Simulation summary

[r2SCAN meta-GGA] LaMn4Sb12 [Im-3]: hull distance = 86 meV atom⁻¹, cohesion energy = 3.00 eV/atom, density of states at the Fermi energy = 0.40 per eV per atom, γ_band = 16.1 mJ/(mol K²), mass density = 6.89 g cm⁻³, spin-orbit-corrected formation energy per atom = -0.208 eV/atom
[PET-OMAD-S (machine-learned potential)] hcp Ba, initially HCP: minimum optical phonon frequency ω_min at the Γ point (imaginary modes negative) = 26.26 1/cm, average linear CTE at 300 K = 22.24 ppm/°C, in-plane (⊥ c) coefficient of linear thermal expansion at 300 K = 24.55 ppm/°C, linear thermal expansion coefficient parallel to the c axis at 300 K = 17.61 ppm/°C, mode-averaged Grüneisen parameter at T = 300 K = 0.624, isobaric heat capacity at 300 K = 25.14 J/(mol K) [measured: heat capacity 26.4 J/(mol K) (II, 298 K); Ba (Im-3m): linear thermal expansion coefficient 20.6 10⁻⁶/K (298 K, CRC Handbook value), Grüneisen parameter 0.9 (298 K, approximate); Ba (bcc, Im-3m): linear thermal expansion coefficient 19 10⁻⁶/K (293 K)]
[r2SCAN meta-GGA] Na2Zn(SeO4)2·2H2O [#2]: Cv(50 K) = 65 J/(mol K), Cv(100 K) = 148 J/(mol K), Cv(200 K) = 249 J/(mol K), Cv(298 K) = 308 J/(mol K), Cv(600 K) = 388 J/(mol K), Cv(1000 K) = 424 J/(mol K)
[r2SCAN meta-GGA] Hf2ZrPt9 [#123]: hull distance = 8 meV atom⁻¹, cohesion energy = 6.93 eV/atom, density of states at the Fermi energy = 0.05 per eV per atom, γ_band = 1.6 mJ/(mol K²), mass density = 18.89 g cm⁻³, spin-orbit-corrected formation energy per atom = -1.105 eV/atom
[r2SCAN meta-GGA] La2CrGa6 [#225]: hull distance = 18 meV atom⁻¹, cohesion energy = 3.75 eV/atom, density of states at the Fermi energy = 0.38 per eV per atom, γ_band = 8.19 mJ/(mol K²), mass density = 6.67 g cm⁻³
[r2SCAN meta-GGA] Hf2Pt9Ag [P4/mmm]: hull distance = 8 meV atom⁻¹, cohesion energy = 6.35 eV/atom, density of states at the Fermi energy = 0.69 per eV per atom, γ_band = 19.6 mJ/(mol K²), mass density = 19.27 g cm⁻³, spin-orbit-corrected formation energy per atom = -0.759 eV/atom
[r2SCAN meta-GGA] Sr2Au4GaSn3 [#115]: hull distance = 9 meV atom⁻¹, cohesion energy = 3.58 eV/atom, density of states at the Fermi energy = 0.39 per eV per atom, γ_band = 9.2 mJ/(mol K²), mass density = 9.54 g cm⁻³, spin-orbit-corrected formation energy per atom = -0.603 eV/atom
[r2SCAN meta-GGA] AuTi5N4 [#166]: hull distance = 30 meV atom⁻¹, cohesion energy = 6.25 eV/atom, density of states at the Fermi energy = 0.61 per eV per atom, γ_band = 14.5 mJ/(mol K²), mass density = 7.41 g cm⁻³, spin-orbit-corrected formation energy per atom = -1.652 eV/atom
[r2SCAN+rVV10] CuBe2GaTe4 [#121]: Cv(50 K) = 63.2 J/(mol K), Cv(100 K) = 116.0 J/(mol K), Cv(200 K) = 161.6 J/(mol K), Cv(298 K) = 179.2 J/(mol K), Cv(600 K) = 193.6 J/(mol K), Cv(1000 K) = 197.6 J/(mol K)
[r2SCAN meta-GGA] SrPt2GaSi [#129]: hull distance = 35 meV atom⁻¹, cohesion energy = 5.07 eV/atom, density of states at the Fermi energy = 0.54 per eV per atom, γ_band = 6.40 mJ/(mol K²), mass density = 10.04 g cm⁻³, spin-orbit-corrected formation energy per atom = -0.922 eV/atom
[a learned potential, harmonic, on a structure that the potential relaxed and DFT didn't] KGdFe2Ti4O12 [#105]: ω_upper/ω_lower of the lowest phonon gap (MLIP, 1 if none) = 1, zero-point vibrational energy (ZPVE) from a machine-learning interatomic potential = 65.5 meV atom⁻¹, S_vib (298 K, MLIP) = 374 J/(mol K)
[r2SCAN+U] Bi3CoO7 [Ama2]: Cv(50 K) = 47 J/(mol K), Cv(100 K) = 102 J/(mol K), Cv(200 K) = 183 J/(mol K), Cv(298 K) = 222 J/(mol K), Cv(600 K) = 260 J/(mol K), Cv(1000 K) = 268 J/(mol K)
[harmonic phonons in HSE06 (as a correction to r2SCAN's)] BeSnAsP [Cc]: vibrational entropy at 298 K (HSE06) = 100.8 J/(mol K), CV (298 K, harmonic, HSE06) = 83.6 J/(mol K), upper-to-lower edge frequency ratio of the lowest phonon band gap (HSE06, 1 if no gap) = 1.11, highest zone-centre mode wavenumber from HSE06 neglecting LO/TO splitting = 574 1/cm, minimum phonon frequency ω_min from the HSE06 hybrid functional (negative if imaginary, otherwise 0) = 0 1/cm, HSE06 frequency of the softest zone-centre optic mode (negative when imaginary) = 94 1/cm
[r2SCAN meta-GGA] Pd2Zn3Si [#227]: hull distance = 61 meV atom⁻¹, cohesion energy = 3.24 eV/atom, density of states at the Fermi energy = 0.28 per eV per atom, γ_band = 3.90 mJ/(mol K²), mass density = 8.27 g cm⁻³
[PBEsol+DMFT] AgNi2VS4 [P-42m], +2% biaxial strain in the (001) plane: electronic specific heat coefficient = 57.168 mJ/(mol K²)
[r2SCAN meta-GGA] V7Fe [#139]: hull distance = 7 meV atom⁻¹, cohesion energy = 4.71 eV/atom, density of states at the Fermi energy = 1.04 per eV per atom, γ_band = 19.68 mJ/(mol K²), mass density = 6.67 g cm⁻³
[r2SCAN meta-GGA] Ca2YPtO6 [P21/c]: hull distance = 54 meV atom⁻¹, cohesion energy = 5.58 eV/atom, density of states at the Fermi energy = 0.44 per eV per atom, γ_band = 10.3 mJ/(mol K²), mass density = 5.95 g cm⁻³, spin-orbit-corrected formation energy per atom = -2.502 eV/atom
[r2SCAN meta-GGA] Pd8SiTe2 [#12]: hull distance = 43 meV atom⁻¹, cohesion energy = 4.19 eV/atom, density of states at the Fermi energy = 0.34 per eV per atom, γ_band = 8.8 mJ/(mol K²), mass density = 10.39 g cm⁻³, spin-orbit-corrected formation energy per atom = -0.362 eV/atom
[PBEsol+DMFT] Co4Ag3 [#166], uniaxial strain ε = -1.5% along [11-20]: electronic specific heat coefficient = 112.07 mJ/(mol K²)
[PET-MAD, harmonic, on a structure that the potential relaxed and DFT didn't] SrSnC [#63]: ω_upper/ω_lower of the lowest phonon gap (MLIP, 1 if none) = 1, zero-point vibrational energy (ZPVE) from a machine-learning interatomic potential = 62.7 meV atom⁻¹, S_vib (298 K, MLIP) = 96.3 J/(mol K)
[PBEsol+DMFT] CoNi2, (001) film, about 12 Å thick ({111} on the underlying cubic axes), with Pt for the outermost Ni: electronic specific heat coefficient = 61.14 mJ/(mol K²)
[a learned potential, quasi-harmonic to first order, at constant pressure, on a structure that the potential relaxed and DFT didn't] Lu3Au3Sb4 [I-43d]: heat capacity at constant pressure at 300 K by a learned potential = 248 J/(mol K)
[r2SCAN meta-GGA] La3FeZn [#12]: hull distance = 126 meV atom⁻¹, cohesion energy = 3.61 eV/atom, density of states at the Fermi energy = 0.92 per eV per atom, γ_band = 10.85 mJ/(mol K²), mass density = 6.30 g cm⁻³
[r2SCAN+rVV10] La4SnAs2 [#122]: hull distance = 50 meV atom⁻¹, cohesion energy = 5.11 eV/atom, density of states at the Fermi energy = 0.90 per eV per atom, γ_band = 14.84 mJ/(mol K²), mass density = 6.58 g cm⁻³, spin-orbit-corrected formation energy per atom = -1.326 eV/atom